Within r2SCAN, B3As2Sb (I-4m2) is found to have a min. optical phonon freq. at Γ (imag. as negative) of 139.4 cm-1, an isotropic average of the lattice thermal conductivity tensor at room temperature of 312.6 W/m·K, a κL perpendicular to c at room temperature of 384.0 W/m·K and a directionally averaged lattice thermal conductivity at room temperature without isotope scattering of 392.9 W/m·K.

K2Li4Au3 (I4/mmm) was studied in r2SCAN, where its total magnetic moment per atom equals 0.0 μB/atom.

InB3N4 (Cm) was studied in MACE-MPA-0 (machine-learned potential), where its formation energy equals -0.8 eV atom⁻¹.

RbInCrBr6 (P312) was studied in r2SCAN+U+rVV10, where its in-plane electron effective mass m*ab equals 12 m0.

CaAu4Sb2 (R-3m) was studied in LDA (remark: doubtful: it includes the strain energy of another functional's geometry), where its formation energy equals -0.3 eV atom⁻¹.

Within r2SCAN, the (010) surface of Ba2Cu2FeF12 (P-1) (ending in half a plane of F over half a plane of F, half a plane of Fe, half a plane of F, half a plane of F and F) is found to have a surface energy γ of 0.6 J m-2.

IrPt2NiAl4 (Cmmm) was studied in TPSS, where its density of states within about 0.2 eV of the Fermi energy equals 0.341 states/eV per atom.

Pd5Sn (Cmmm) was studied in SevenNet-l3i5 (machine-learned potential), where its bulk modulus K equals 146 GPa.

Within r2SCAN, the (22-41) surface of Ti3O (P6/mmm) is found to have a work function Φ of 3.2 eV.

Ti4Fe (I4/m) (+1.6% biaxial strain in the (001) plane) was studied in HSEsol, where its min. optical phonon freq. at Γ (imag. as negative) equals 40.88 cm-1.

Within r2SCAN+rVV10, C8H6BrN (P-1) is found to have an electric field gradient Vzz at N of -7.69 ×10²¹ V/m², an electric field gradient asymmetry η at the nitrogen nucleus of 0.18, a N NQCC (absolute value) of 3.80 MHz, a highest NQR transition frequency for N of 3.03 MHz, an electric field gradient Vzz at Br of 76.5 ×10²¹ V/m² and an electric field gradient asymmetry η at the bromine nucleus of 0.14.

S-Sb glass (44 at.% Sb, balance S) was studied in r2SCAN with HSE06's shift (remark: a learned potential made the glass; this method failed a lab check: Tauc gap, between like materials), where its theoretical Tauc gap energy ET equals 1.562 eV.

Within r2SCAN, IrAgIn4 (I4/mcm) is found to have a σ_abs/V for a small spherical nanoparticle in water at λ = 400–700 nm of 17 μm²/μm³ and a σ_abs/V for a small spherical nanoparticle in water at λ = 700–1350 nm of 4.7 μm²/μm³.

Within AM05, Co3Pt4Cu5 (P3m1) is found to have a total magnetic moment per atom of 0.5 μB/atom.

Within PBEsol+SOC, CdCo3O4 (R-3m) (remark: not the ground state) is found to have a total magnetic moment per atom of 1.1 μB/atom.

A neutral Ge monovacancy (VGe) (9-fold site) in BaRh6Ge4 (P-6m2) (33-atom cell) was studied in r2SCAN, where its avg. 1NN radial relaxation around the defect (+ outward, − inward) equals -0.106 Å and its maximum displacement of a host atom from its unrelaxed position equals 0.194 Å.

NaYB12 (Fm-3m) was studied in r2SCAN, where its formation energy equals -0.3 eV atom⁻¹.

Within r2SCAN, MgCdS2 (R3m) is found to have a constant-volume specific heat capacity at 298 K of 0.448 J/g·K.

Within PBEsol, ordered In0.6Al0.4As0.8Sb0.2 (R3m) is found to have a cell volume per atom of 27 Å3/atom.

a film of InP(100) [F-43m] on CaMg2N2(0001) [P-3m1] was studied in r2SCAN+rVV10 with HSE06 band edges, where its VBO (film relative to the substrate) equals 0.218 eV and its CBO (film relative to the substrate) equals -1.71 eV.

Within r2SCAN, La2Ir3InGa4 (P-4m2) is found to have a bulk modulus K of 123 GPa.

Within r2SCAN+rVV10, La5AgTe4 (Immm) is found to have a Bader partial charge averaged over Ag sites of -1.61 e, a Bader partial charge averaged over La sites of 1.49 e and a Bader partial charge averaged over Te sites of -1.45 e.

Electrons in the conduction band of SrCaZnSb2 (Cmc2_1) was studied in r2SCAN+SOC (remark: The undoped crystal's own electrons and holes change the coefficient by 10 μV/K or more up to 10¹⁹ per cm³ at 600 K and up to 10¹⁹ at 900 K, and the second set's often at heavier doping and lower temperature too. Those values hang on the gap, and on giving electrons and holes the same relaxation time. r2SCAN usually makes a gap too narrow. HSE06 gives these bands a gap of 0.42 eV), where its Seebeck coefficient S at T = 900 K and doping concentration 1e+18 cm⁻³ equals -59 μV/K, its Seebeck coefficient S at T = 900 K and doping concentration 1e+19 cm⁻³ equals -191 μV/K and its Seebeck coefficient S at T = 900 K and doping concentration 1e+20 cm⁻³ equals -152 μV/K.

Within r2SCAN+rVV10, C28H28N2O8 (P-1) is found to have an electron DOS mass mde of 13 m0, a conduction-band effective DOS at room temperature of 1.1e+21 cm⁻³, a gap to the next-higher conduction band of 0.01 eV, a hole effective mass mp* of 1.5 m0, a hole density-of-states effective mass of 2.9 m0 and a VB effective density of states at room temperature of 1.3e+20 cm⁻³.

Within r2SCAN+rVV10, the Ti2N(110) [P4_2/mnm]/TiAl(101) [P4/mmm] interface is found to have a work of separation (WoS) of 3.23 J m-2, a shortest distance across the interface of 2.41 Å and a work function difference (film minus the substrate) of -0.96 eV.

Within r2SCAN+rVV10, PaTe2Cl2 (C2/m) is found to have a Pa 6d contribution to N(EF) in states per eV per Pa atom of 0.075, a Pa 5f contribution to N(EF) in states per eV per Pa atom of 1.52, a Te 5s contribution to N(EF) in states per eV per Te atom of 0.014, a Te 5p contribution to N(EF) in states per eV per Te atom of 0.17 and a Cl 3p contribution to N(EF) in states per eV per Cl atom of 0.027.

LuCoSn (Pnma) was studied in r2SCAN, where its Bader partial charge averaged over Lu sites equals 1.54 e, its Bader partial charge averaged over Co sites equals -0.64 e and its Bader partial charge averaged over Sn sites equals -0.90 e.

Within HSE06, rutile germania (temperature: 300) is found to have a lattice contribution to the thermal conductivity at room temperature, maximum over all directions (Boltzmann transport, HSE06) of 62.85 W/m·K, a directionally averaged lattice thermal conductivity κL of the isotopically pure crystal at room temperature from the HSE06 phonon BTE of 48.95 W/m·K, a τ_4ph⁻¹/τ_tot⁻¹ for heat-carrying phonons at room temperature (HSE06, Boltzmann equation) of 2.5 %, a phonon MFP at 50% of cumulative κL at room temperature from the HSE06 Boltzmann transport equation of 64.0 nm, a κph(300 K) along a from HSE06 Boltzmann transport calculations of 38.29 W/m·K and a phononic thermal conductivity κph parallel to the crystallographic b axis at room temperature from the BTE at the HSE06 level of 38.29 W/m·K. When GeO2 (P42/mnm) is measured, the thermal conductivity is 52.9 W/(m K) (film, 1100 nm, along c, 300 K, time-domain thermoreflectance).

Pd17In4Se4 (I4/m) was studied in r2SCAN, where its bare plasma frequency ωpl equals 2.26 eV, its RMS Fermi velocity equals 2.58 ×10⁵ m/s, its bulk resistivity × electron mean free path equals 27.3 ×10⁻¹⁶ Ω m², its ωp,min equals 2.00 eV, its largest intraband plasma frequency equals 2.71 eV and its ρλ product along the best axis equals 19.7 ×10⁻¹⁶ Ω m².

Within r2SCAN with HSE06 band edges, N on the O site (NO) in h-yttrium indium oxide (site 4b at 1/3 2/3 0.24, in the growth that favours it most) is found to have a defect formation energy at the valence band maximum (q = +3) of -0.43 eV, a defect formation energy at the valence band maximum (q = +2) of 0.50 eV, a defect formation energy at the valence band maximum (q = 0) of 2.63 eV and a defect formation energy at the valence band maximum (q = -1) of 4.59 eV.

ordered AlP0.6As0.2Sb0.2 (R3m) was studied in PBEsol (remark: doubtful: differences from other cells or methods may come from unequal k-meshes, smearings or other settings; without LO-TO splitting), where its highest optical phonon frequency at Γ equals 436 cm-1.

Within r2SCAN, Y3Os4Si12 (Cmce) is found to have an Y 4d contribution to N(EF) in states per eV per Y atom of 0.26, an Os 5d contribution to N(EF) in states per eV per Os atom of 0.24 and a Si 3p contribution to N(EF) in states per eV per Si atom of 0.11.